## ScSi4B18C in C2/m
r2SCAN + SOC results
remark: The undoped crystal's own electrons and holes change the coefficient by 10 μV/K or more up to 10¹⁸ per cm³ at 900 K, and the second set's often at heavier doping and lower temperature too. Those values hang on the gap, and on giving electrons and holes the same relaxation time. r2SCAN usually makes a gap too narrow
σ/τ in the direction of maximum conductivity at zero doping and T = 600 K: 0.00021 ×10¹⁸ per Ω m s
σ/τ in the direction of maximum conductivity at zero doping and T = 900 K: 0.015 ×10¹⁸ per Ω m s
undoped σ/τ along the second-best conducting axis at 600 K: 0.00019 ×10¹⁸ per Ω m s
undoped σ/τ along the second-best conducting axis at 900 K: 0.012 ×10¹⁸ per Ω m s
undoped conductivity-to-relaxation-time ratio in the third most conductive principal direction at 600 K: 0.00012 ×10¹⁸ per Ω m s
undoped conductivity-to-relaxation-time ratio in the third most conductive principal direction at 900 K: 0.0083 ×10¹⁸ per Ω m s

## chalcopyrite CuGaS2 in I-42d
DFT-r2SCAN results
wavenumber shift per unit pressure of the highest-lying mode: 6.2 cm-1/GPa
Grüneisen parameter of the highest-frequency mode: 1.47
lowest mode gamma of vibrations at 50 cm-1 or higher: 0.0
bulk modulus: 86 GPa
observed: bulk modulus = 97 GPa

## Al₇Mg₁₂Ca₂ in P3̄, no. 147
DFT-r2SCAN results
hyperbolic bandwidth: 0.00 eV
mean imaginary dielectric constant ε₂ due to interband transitions at wavelengths of 800 to 2500 nm: 45

## Ag2MnPuO6 in P-1
r2SCAN+U results
mean Bader charge on silver atoms: 0.76 e
mean Bader charge on manganese atoms: 1.90 e
mean Bader charge on plutonium atoms: 2.70 e
mean Bader charge on oxygen atoms: -1.02 e

## Zn3Sb4O6F6 in I-43m
DFT-r2SCAN results
density-of-states mass of conduction electrons: 0.91 m_0
Nc at 300 K: 2.2e+19 per cm³
energy separation to the next conduction band: 0.00 eV
effective hole mass: 1.8 m_0
hole DOS mass mdh: 6.2 m_0
NV (300 K): 3.9e+20 per cm³

## Co₄La₈Ca in C2/m, no. 12
DFT-r2SCAN results
plasma energy ħω_p: 2.10 eV
root-mean-square Fermi velocity: 2.66 ×10⁵ m/s
ρλ: 31.7 ×10⁻¹⁶ Ω m²
minimum unscreened plasma frequency: 1.69 eV
ωp,max: 2.49 eV
ρ × λ (best axis): 23.2 ×10⁻¹⁶ Ω m²

## HfNiF₆ in R3̄, no. 148
r2SCAN+U shifted to the HSE06 gap results
long-wavelength refractive index: 1.50
high-frequency dielectric constant: 2.24
589 nm refractive index: 1.51
optical anisotropy Δn in the long-wavelength limit: 0.003
birefringence at 589 nm: 0.004
reciprocal dispersive power: 76

## RhRuLa₂P₂O₂ in P4̄m2, no. 115
DFT-r2SCAN results
Rh 4d orbital occupancy per atom: 8.3
occupied Rh 4d band centre relative to EF: -3.81 eV
P 3p orbital occupancy per atom: 3.5
occupied P 3p band centre relative to EF: -4.59 eV
O 2p orbital occupancy per atom: 4.6
occupied O 2p band centre relative to EF: -4.24 eV

## monolayer α-In2Se3 (tetrahedral In down) on PtTe
r2SCAN+rVV10 results
work of separation without relaxation: 0.313 J/m^2
interface distance d: 3.263 Å
contact work function: 4.772 eV
ΔE_vac on adding the sheet: 1.302 eV

## VS in P6₃/mmc, no. 194
DFT-r2SCAN results
remark: without scattering by spins
lattice contribution to the thermal conductivity along a at 300 K (Boltzmann transport, r2SCAN functional): 16.14 W/(m K)
lattice contribution to the thermal conductivity along b at 300 K (Boltzmann transport, r2SCAN meta-GGA): 17.15 W/(m K)
c-axis κ_lat at 300 K from first-principles Boltzmann transport (r²SCAN): 24.19 W/(m K)
directionally averaged lattice thermal conductivity κl at 300 K for a monoisotopic composition (Peierls–Boltzmann equation, r2SCAN): 19.25 W/(m K)
largest principal value of the r2SCAN BTE lattice thermal conductivity tensor at 300 K: 24.19 W/(m K)

## AlAu₃Mg₂La₃ in Amm2, no. 38
DFT-r2SCAN results
DOS(EF) (with SOC): 0.65 per eV per atom

## In₄AgLiSr₂Si₂ in Amm2, no. 38
DFT-r2SCAN results
formation energy: -0.37 eV per atom

## AlP₃O₉ in P3̄c1, no. 165
DFT-r2SCAN results
NN P–O separation: 1.48 Å
NN Al–O separation: 1.88 Å

## Pt₂MnSc in P4/mmm, no. 123
MS-B86bl results
density of states within about 0.4 eV of the Fermi energy: 0.370 states/eV per atom
spin polarisation in the vicinity of the Fermi level: -66.83 %
largest local spin magnetic moment μ_spin: 3.825 μB

## Pb₂BO₃Br in P321, no. 150
DFT-r2SCAN results
zz component of the O electric-field-gradient tensor in its principal axis system: -6.87 ×10²¹ V/m²
electric field gradient asymmetry η at the oxygen nucleus: 0.31
magnitude of CQ(O): 4.25 MHz
highest NQR transition frequency for O: 1.25 MHz
zz component of the Br electric-field-gradient tensor in its principal axis system: -0.85 ×10²¹ V/m²
electric field gradient asymmetry η at the bromine nucleus: 0.00

## NbS₂/monolayer WS₂
r2SCAN+rVV10 results
work of separation without relaxation: 0.310 J/m^2
interface distance d: 3.28 Å
contact work function: 6.29 eV
ΔE_vac on adding the sheet: -0.493 eV

## Co₂NiTi in P4/mmm, no. 123, at 5 GPa
PBEsol+DMFT results
largest persistent d-electron local moment in the paramagnet: 0.341 μB
largest equal-time local magnetic moment of any d shell: 1.616 μB
quasiparticle mass renormalisation: 1.599

## AgF₂ in I4/mcm, no. 140
DFT-r2SCAN results
linear pressure coefficient of Eg: -39.3 meV/GPa
calculated ∂Eg/∂(ln V): 2.46 eV
calculated slope of the minimum direct gap vs. ln(V/V0): 2.51 eV
bulk modulus −V(∂P/∂V): 62.7 GPa

## ZnBa(101̄0) surface in P6₃/mmc, no. 194, 12.0 Å slab
DFT-HSE06 results
work function: 2.55 eV

## CdAg₃Na₃Cl₈ in R3̄m, no. 166
DFT-r2SCAN results
zz component of the Cd electric-field-gradient tensor in its principal axis system: 0.126 ×10²¹ V/m²
electric field gradient asymmetry η at the cadmium nucleus: 0.06

## Ga₂Rh₃Ni in P4/mmm, no. 123
DFT-r2SCAN results
hyperbolic bandwidth: 0.00 eV
mean imaginary dielectric constant ε₂ due to interband transitions at wavelengths of 800 to 2500 nm: 27

## CsPuSnI6 in P312
r2SCAN+rVV10 results
NN Pu–I separation: 3.10 Å
NN Sn–I separation: 3.17 Å
NN Cs–I separation: 3.76 Å

## As2S3 in P-1, +1.5% uniaxial strain along [010]
HSE06+D3 results
calculated lowest direct band-gap energy E_dir: 3.105 eV
strain energy per atom: 0.367 meV per atom
tension-positive uniaxial stress: 0.277 GPa
observed: unstrained As2S3 (phase not stated): smallest direct gap = 2.8 eV (single crystal, absorption)

## HfSn3S4Se2Te2 in Cm
r2SCAN+D3(BJ) results
density of states within about 0.4 eV of the Fermi energy: 0.192 states/eV per atom

## C₁₂H₂₀N₂O₆ in P1̄, no. 2
r2SCAN+rVV10 results
bulk elastic modulus: 16 GPa

## IrSiS in P2₁/c, no. 14, Cl replacing S (Cl_S), optimal growth conditions for forming the defect
r2SCAN with HSE06 band edges results
remark: further charges may be stable
defect formation energy ΔHD,q (q = +1, EF = EV): 0.92 eV
defect formation energy ΔHD,q (q = 0, EF = EV): 2.69 eV

## TaW2MoSi8 in Cmmm
DFT-PBEsol results
lowest ω_opt(Γ) (< 0 if imaginary): 146.2 cm⁻¹
EPC constant λ: 0.212
electron MFP at 300 K: 11.64 nm

## trirutile-type Li₂GeF₆, at a temperature of 300 K
DFT-r2SCAN results
Λ_median of heat-carrying phonons: 9.9 nm
median phonon group velocity (heat-carrying modes): 2.7 km/s
median phonon lifetime (heat-carrying modes): 3.4 ps

## MoGaO₃ in C2/c, no. 15
r2SCAN+U results
mean Bader charge on gallium atoms: 1.95 e
mean Bader charge on molybdenum atoms: 1.98 e
mean Bader charge on oxygen atoms: -1.31 e

## LiCuNp2O2Te2 in P-4m2, 237Np Mössbauer spectrum
DFT-r2SCAN results
Np isomer shift relative to NpAl₂: 25 mm/s

## TaNpO₄ in P2/c, no. 13
DFT-r2SCAN results
ΔE_hull: 0.0 meV per atom
cohesive energy: 7.32 eV per atom
crystal density: 10.01 g/cm3
formation energy E_f calculated with spin–orbit coupling (SOC): -3.330 eV per atom

## GaZn₂MgSr in Imm2, no. 44
DFT-r2SCAN results
hyperbolic bandwidth: 0.00 eV
mean imaginary dielectric constant ε₂ due to interband transitions at wavelengths of 800 to 2500 nm: 22